DFT results

crystal; space group; system; observed; functional; remark; highest Γ-point phonon frequency [cm-1]
wurtzite cadmium(II) oxide; -; -; CdO (rocksalt, Fm-3m): highest zone-centre phonon = 262 cm⁻¹ (infrared measurements); GGA-PBEsol; without LO-TO splitting; 436
tetragonal Au2SrBaS2Cl2; P4mm; -; -; PET-MAD-S 1.6 (machine-learned potential); without LO-TO splitting; 243
rhombohedral TlCs3F4; R3m; -; -; HSE; without LO-TO splitting; 201
Ta2Pd; I4/mmm; -; -; HSE12s; without LO-TO splitting; 176
tetragonal SnGe4C; I-4m2; at p = 3 GPa; -; HISS; without LO-TO splitting; 570
tetragonal GaMnNb; I4mm; -; -; r²SCAN; "doubtful: it relaxed to a cell whose proportions differ from the given one's by over 8%; without LO-TO splitting"; 227
delafossite CuScO2; R-3m; -; -; r²SCAN; without LO-TO splitting; 700
hexagonal MgBaSe2; P63/mmc; -; -; r²SCAN; without LO-TO splitting; 278
antimonselite (antimony(III) selenide); -; -; highest zone-centre phonon = 213 cm⁻¹ (at 300 K, by Raman spectroscopy, on a single crystal); PET-MAD, harmonic, on a structure that the potential relaxed and DFT didn't; without LO-TO splitting; 222
rhombohedral RhBa2TeO6; R-3m; -; -; r²SCAN; without LO-TO splitting; 663
orthorhombic InMnF5; Immm; -; -; r2SCAN+U; "has imaginary modes; without LO-TO splitting"; 657
monoclinic HgCdSr4As4; Cm; +1% isotropic strain within the (001) plane; -; HSE; without LO-TO splitting; 173